Within PBE, C₂K₂Pd (space group P3̄m1) is found to have a mean atomic volume of 24.4 Å³/atom. Within r2SCAN+rVV10, RbTlSrCr2O8 (space group R3m) is found to have a mean atomic volume of 15.5 Å³/atom. La3AsO4(AsO4)(N3) (space group P1) was studied in r2SCAN+rVV10, where its mean atomic volume equals 14.5 Å³/atom. Within r2SCAN, Li₂MgN₄Ti₂ (space group P4̄m2) is found to have a mean atomic volume of 11.0 Å³/atom. Ba₂O₆SnZr (space group Fm3̄m) (at 6 GPa) was studied in PBEsol, where its mean atomic volume equals 13.8 Å³/atom. As₂BaMg₂ (space group I4/mmm) was studied in r2SCAN+rVV10, where its mean atomic volume equals 25.5 Å³/atom. Within PBE, Ca₄Ga₃Te (space group Cmcm) is found to have a mean atomic volume of 28.3 Å³/atom. Cu₁₅La₂Pd₂ (space group R3̄m) was studied in r2SCAN, where its mean atomic volume equals 14.3 Å³/atom. CuO (copper(II) oxide) (space group P4₂/m) was studied in PBE, where its mean atomic volume equals 10.4 Å³/atom. As measured, CuO (C2/c) has a volume of 10.13 Å³/atom (diffraction). Within r2SCAN+rVV10, LiS₂Y (space group P3̄m1) is found to have a mean atomic volume of 20.5 Å³/atom. BaGa2Se4 (space group P4/nbm) was studied in PBE, where its mean atomic volume equals 29.9 Å³/atom. Within GFN1-xTB (tight binding), zinc-blende GaP (space group F-43m) (-1% biaxial strain in the (001) plane) is found to have a mean atomic volume of 22.3 Å³/atom. Experiment gives unstrained GaP (F-43m) a volume of 20.24 Å³/atom (diffraction). Within PW91, HfNW (space group P3m1) is found to have a mean atomic volume of 13.8 Å³/atom. B₂InN₂P (space group P3m1) was studied in r2SCAN, where its mean atomic volume equals 11.1 Å³/atom. Within r2SCAN+U, AgMnO₃ (space group P1̄) is found to have a mean atomic volume of 11.2 Å³/atom. Within HSE06, CsK(ClO4)2 (space group P4) is found to have a mean atomic volume of 18.4 Å³/atom. FeNiSi₂Zr₂ (space group P6̄2m) was studied in r2SCAN, where its mean atomic volume equals 15.2 Å³/atom. Au₂BiCa₂ (space group Cmmm) was studied in PBE, where its mean atomic volume equals 26.0 Å³/atom. Within PET-MAD-S 1.6 (machine-learned potential), CdGeN2 (space group R-3m) is found to have a mean atomic volume of 10.9 Å³/atom. Within PBEsol, CdMgO₆Sn₂ (space group Pmn2₁) (+0.75% biaxial strain in the (001) plane) is found to have a mean atomic volume of 11.7 Å³/atom. K₂Pb₆Sc (space group P3̄m1) was studied in r2SCAN, where its mean atomic volume equals 32.9 Å³/atom. Within HSEsol, cubic CsSnBr3 (space group Pm-3m) is found to have a mean atomic volume of 38.5 Å³/atom. Within PET-OMat-S (machine-learned potential), CaAu5 (space group F-43m) is found to have a mean atomic volume of 20.2 Å³/atom. Within r2SCAN, Ba₂NO₃Ta (space group Cmme) is found to have a mean atomic volume of 16.3 Å³/atom. Within r2SCAN, Sr2MgUO6 (space group P21/c) is found to have a mean atomic volume of 13.8 Å³/atom. Within SevenNet-0 (machine-learned potential), CHf₂N (space group R3m) is found to have a mean atomic volume of 15.4 Å³/atom. C₉La (space group C2/m) (no spin) was studied in r2SCAN+rVV10, where its mean atomic volume equals 10.4 Å³/atom. CoScSi (space group P6̄2m) (no spin) was studied in r2SCAN, where its mean atomic volume equals 14.2 Å³/atom. C49 zirconium disilicide was studied in PBEsol, where its mean atomic volume equals 16.3 Å³/atom. In experiments on ZrSi2 (Cmcm), the volume is 16.71 Å³/atom (diffraction). Within PBEsol, In2PAs (space group R3m) is found to have a mean atomic volume of 26.6 Å³/atom. Within LAK, rutile magnesium fluoride (-1% uniaxial strain along [001]) is found to have a mean atomic volume of 10.7 Å³/atom. When unstrained MgF2 (P42/mnm) is measured, the volume is 10.88 Å³/atom (diffraction). Within HSEsol, CuNaS₂Zn (space group P2₁/m) is found to have a mean atomic volume of 17.7 Å³/atom.